Laboratory data

| composition | unit cell volume [Å³], measured |
|---|---|
| HoInPd2 (Fm-3m, 16 atoms per cell, diffraction) | 298.7 |
| K2TiSi3O9 (P63/m, Z = 2, diffraction) | 394.3 |
| Ba3TiNb4O15 (tetragonal tungsten bronze, P4bm, Z = 2) | 630.6 |
| NdScGe (I4/mmm, 12 atoms per cell, single crystal, single-crystal X-ray diffraction) | 294 |
| GaPd (P213, 8 atoms per cell, powder X-ray diffraction) | 116.9 |
| SmNi2P2 (I4/mmm, 10 atoms per cell) | 144.4 |
| AsSe6IF6 (P2/c, Z = 2, diffraction) | 631.1 |
| C10H8FNO2S (P-1, 46 atoms per cell, 113 K, diffraction) | 483.4 |
| PdAs2 (pyrite, Pa-3, Z = 4, powder, Debye-Scherrer X-ray diffraction) | 214.2 |
| UPb3O6 (Pnma, 80 atoms per cell, diffraction) | 1391 |
| AgF (NaCl type, Fm-3m, Z = 4) | 119.8 |
| EuAg5In (Pnma, Z = 4) | 588.9 |
| Zn2Mo3O8 (P63mc, 26 atoms per cell, 18 K, diffraction) | 286.1 |
| Li2CuSn (F-43m, Z = 4, powder X-ray diffraction) | 247.9 |
| N (α, Pa-3, 8 atoms per cell, below -237.6 °C) | 181.4 |
| LaNi2P2 (I4/mmm, 10 atoms per cell, diffraction) | 154.7 |
| PrPdSb (P63mc, Z = 2, Guinier X-ray powder diffraction) | 142.2 |
| LaFe5Ge3O15 (Cmce, Z = 8, diffraction) | 2330 |
| NdRe2 (MgZn2 type (C14), P63/mmc, 12 atoms per cell) | 218.6 |
| BH6N (Pmn21, 16 atoms per cell, 200 K, diffraction) | 131.5 |
| GdB6O9(OH)3 (R3c, hexagonal axes, 132 atoms per cell) | 1270 |
| CsW2O6 (Fd-3m, Z = 8, single crystal, 250 K, synchrotron single-crystal X-ray diffraction) | 1099 |
| HoNi2B2C (I4/mmm, Z = 2, diffraction) | 131.4 |
| KPd2O3 (R-3m, hexagonal axes, Z = 6, powder X-ray diffraction) | 599.7 |
| In3P2O8 (I-43d, Z = 8, 293 K, diffraction) | 1387 |
| ErGeLi (Fe2P type, P-62m, Z = 3) | 169 |
| InMnO3 (hexagonal manganite, P63cm, Z = 6, single crystal, 296 K, single-crystal X-ray diffraction) | 345 |
| LiHg3 (Ni3Sn type, hexagonal, P63/mmc, 8 atoms per cell) | 162.7 |
| Cs2NaScCl6 (elpasolite (cubic K2NaAlF6 type), Fm-3m, 40 atoms per cell, powder X-ray diffraction) | 1154 |
| MnO2 (pyrolusite, P42/mnm, Z = 2, powder, XRD) | 54.68 |
| V2Co3O8 (Cmce, Z = 4, diffraction) | 575.6 |
| CaMnO3 (Pnma, 20 atoms per cell, X-ray powder diffraction) | 207.2 |